{"formula": "tetragonal La2Co3RuSi4", "sg": "No. 115", "xc": "DFT-r2SCAN", "elastic shear modulus [GPa]": 77.1, "modulus of elasticity [GPa]": 189, "Poisson's ratio": 0.23, "density [g/cm3]": 6.67, "incompressibility K [GPa]": 112, "universal anisotropic index": 0.53}
{"formula": "Rb2BaInAs2", "sg": "Pmc21", "xc": "r2SCAN+rVV10", "ρλ along the worst axis [×10⁻¹⁶ Ω m²]": 882}
{"formula": "interface of Hg0.625Mg0.375Te with Cd0.6875Mg0.3125Se0.1875Te0.8125 (substrate: CdTe(001))", "xc": "HSE06 with spin–orbit coupling", "CBO (second layer − the first layer) [eV]": 0.506, "VBO (first layer − the second layer) [eV]": 0.304, "calculated band gap of the first layer [eV]": 0.767, "calculated band gap of the second layer [eV]": 1.578}
{"formula": "SrO-terminated SrTiO3 (001) with an Au (001) overlayer", "xc": "r2SCAN+rVV10 with HSE06 band edges", "φBn [eV]": 1.85}
{"formula": "delafossite AgAlO2", "sg": "R-3m", "case": "+1.5% uniaxial strain along [11-20]", "experiment": "unstrained AgAlO2 (P63/mmc): volume = 11.09 Å³/atom (diffraction)", "xc": "DFT-r2SCAN", "V/N [Å3/atom]": 11.1}
{"formula": "hexagonal FeNi", "sg": "No. 187", "xc": "DFT-r2SCAN", "density of states at the Fermi energy [per eV per atom]": 0.65}
{"formula": "hexagonal calcium monophosphide", "sg": "No. 189", "case": "substitutional arsenic impurity at the phosphorus site (As_P), 4h (1/3, 2/3, z) site with z = 0.2", "xc": "r2SCAN with HSE06 band edges", "ε(0/−1) − Ev [eV]": 0.97, "Ec − ε(0/−1) [eV]": 0.03}
{"formula": "trigonal ordered Cd0.25Zn0.75O", "sg": "No. 156", "case": "CB electrons", "xc": "r2SCAN with spin–orbit coupling", "remark": "The undoped crystal's own electrons and holes change the coefficient by 10 μV/K or more up to 10¹⁸ per cm³ at 900 K, and the second set's often at heavier doping and lower temperature too. Those values hang on the gap, and on giving electrons and holes the same relaxation time. r2SCAN usually makes a gap too narrow. HSE06 gives these bands a gap of 1.70 eV", "Seebeck coefficient at room temperature and a carrier concentration of 1e+18 cm⁻³ [μV/K]": -254, "Seebeck coefficient at room temperature and a carrier concentration of 1e+19 cm⁻³ [μV/K]": -97, "Seebeck coefficient at room temperature and a carrier concentration of 1e+20 cm⁻³ [μV/K]": -29}
{"formula": "Ni3Sn4 (100) [C2/m] on Ga2O3 (01-12) [R-3c]", "xc": "r2SCAN+rVV10", "shortest film–substrate distance [angstrom]": 1.98}
{"formula": "rhombohedral ZnAlPSe", "sg": "No. 160", "xc": "WC", "formation enthalpy [eV per atom]": -0.63}
{"formula": "Mg4NiAu2", "sg": "R-3m", "xc": "DFT-r2SCAN", "density of states at the Fermi energy [per eV per atom]": 0.35}
{"formula": "orthorhombic BaVOF5", "sg": "No. 57", "xc": "DFT-r2SCAN", "formation enthalpy [eV per atom]": -3.45}
{"formula": "monoclinic Be2Si2AsP3", "sg": "No. 5", "xc": "HSE06 with spin–orbit coupling", "intrinsic conductivity normalised by the scattering time τ along the axis of highest σ at 900 K [×10¹⁸ per Ω m s]": 0.00032, "second-largest principal value of intrinsic σ/τ at 900 K [×10¹⁸ per Ω m s]": 0.00027, "undoped electrical conductivity over relaxation time along the third principal axis at 900 K [×10¹⁸ per Ω m s]": 0.00025}
{"formula": "triclinic Pb7S2Se2Te3", "sg": "No. 2", "xc": "DFT-PBEsol", "remark": "doubtful: it relaxed to a cell whose proportions differ from the given one's by over 8%", "electron effective mass [m_0]": 0.12}
{"formula": "orthorhombic ErNiGe", "sg": "No. 62", "xc": "DFT-r2SCAN", "imaginary part of the dielectric constant due to interband transitions at 3 eV": 12, "imaginary part of the dielectric constant due to interband transitions at 5 eV": 9.2}
{"formula": "rhombohedral CuAgIrBr6", "sg": "No. 146", "xc": "r2SCAN+D3(BJ)", "V/N [Å3/atom]": 25.1}
{"formula": "CsS2AtO8", "sg": "C2/m", "xc": "DFT-r2SCAN", "energy above hull (E_hull) [meV per atom]": 0.0, "density [g/cm3]": 3.88, "formation energy per atom including spin-orbit coupling [eV per atom]": -1.371}
{"formula": "tetragonal AgSb2F11", "sg": "No. 140", "xc": "DFT-r2SCAN", "remark": "has imaginary modes; without LO-TO splitting", "highest optical phonon frequency at Γ [1/cm]": 711}
{"formula": "bromellite (beryllia)", "case": "substitutional sulfur impurity at the oxygen site (S_O)", "xc": "DFT-HSE06", "remark": "further charges may be stable", "emission linewidth at room temperature for electron capture by the +1 charge state [eV]": 0.89}
{"formula": "monoclinic CsHgInI4", "sg": "No. 11", "xc": "r2SCAN+rVV10", "formation enthalpy [eV per atom]": -0.85}
{"formula": "monoclinic Ag2As3Se6", "sg": "No. 12", "xc": "DFT-r2SCAN", "imaginary part of the dielectric constant due to interband transitions at 0.5 eV": 13, "imaginary part of the dielectric constant due to interband transitions at 0.75 eV": 6.6, "imaginary part of the dielectric constant due to interband transitions at 1 eV": 7.6, "imaginary part of the dielectric constant due to interband transitions at 1.25 eV": 8.9, "imaginary part of the dielectric constant due to interband transitions at 1.5 eV": 8.8, "imaginary part of the dielectric constant due to interband transitions at 2 eV": 19}
{"formula": "monoclinic Ta2VS6", "sg": "No. 8", "xc": "r2SCAN+rVV10", "net magnetic moment μ [Bohr magnetons per atom]": 0.00}
{"formula": "tetragonal ordered TaGe0.25Si1.75", "sg": "No. 99", "xc": "DFT-PBEsol", "softest optical mode frequency at q = 0 (negative if unstable) [1/cm]": 120.3, "phonon resistivity ρph perpendicular to c at room temperature [micro-ohm cm]": 9.362, "phonon-limited resistivity along the c axis at room temperature [micro-ohm cm]": 12.55, "electron-phonon coupling constant λ": 0.278, "electronic mean free path ℓ at room temperature [nm]": 13.41}
{"formula": "monoclinic ZrSe2S", "sg": "No. 11", "case": "CB electrons", "xc": "HSE06 with spin–orbit coupling", "Seebeck coefficient at 600 K and a carrier concentration of 1e+18 cm⁻³ [μV/K]": -607, "Seebeck coefficient at 600 K and a carrier concentration of 1e+19 cm⁻³ [μV/K]": -410, "Seebeck coefficient at 600 K and a carrier concentration of 1e+20 cm⁻³ [μV/K]": -220, "Seebeck coefficient at 600 K and a carrier concentration of 1e+21 cm⁻³ [μV/K]": -87}
{"formula": "orthorhombic Cu2HgGeSe2Te2", "sg": "No. 42", "xc": "DFT-HSE06", "remark": "doubtful: it includes the strain energy of another functional's geometry", "formation enthalpy [eV per atom]": -0.28}
{"formula": "rhombohedral AuAg3In", "sg": "No. 160", "xc": "DFT-r2SCAN", "V/N [Å3/atom]": 18.5}
{"formula": "triclinic C17H13Cl2NO4", "sg": "No. 2", "xc": "r2SCAN+rVV10", "electron density-of-states effective mass [m_0]": 9.1, "conduction-band effective DOS at room temperature [per cm³]": 6.8e+20, "energy separation between the two lowest conduction bands [eV]": 0.01, "mh* [m_0]": 16, "m*_DOS,h [m_0]": 11, "effective density of states at the valence band edge at room temperature [per cm³]": 9.2e+20}
{"formula": "triclinic C3H14FInN2O6P2", "sg": "No. 2", "xc": "r2SCAN+rVV10", "elastic modulus c45 [GPa]": -2.3, "elastic modulus c46 [GPa]": -0.7, "elastic modulus c56 [GPa]": -0.6}
{"formula": "tetragonal PdNiSn", "sg": "No. 131", "case": "fixed CuNiSn cell", "xc": "DFT-r2SCAN", "mean nearest-neighbour (NN) spacing [angstrom]": 2.510, "⟨dNN⟩ (Pd site, 10-fold coordination) [angstrom]": 2.741}
{"formula": "tetragonal BaPd2PtAs2", "sg": "No. 139", "xc": "DFT-r2SCAN", "ħω_p [eV]": 4.56, "root-mean-square Fermi velocity [×10⁵ m/s]": 6.72, "ρ0 × λ [×10⁻¹⁶ Ω m²]": 16.7, "smallest principal plasma frequency [eV]": 3.64, "largest principal plasma frequency [eV]": 5.99, "product of bulk resistivity and mean free path (ρ0λ) along the optimal axis [×10⁻¹⁶ Ω m²]": 10.3}
{"formula": "In (001) [I4/mmm] on Mo2C (010) [Pbcn]", "xc": "r2SCAN+rVV10", "work of separation W_sep [J/m^2]": 2.83, "shortest film–substrate distance [angstrom]": 2.37, "work function difference (film minus the substrate) [eV]": -0.26}
{"formula": "monoclinic BaSrTaN3", "sg": "No. 15", "xc": "DFT-r2SCAN", "calculated min. direct gap [eV]": 1.64, "calculated SOC-corrected band gap [eV]": 1.64}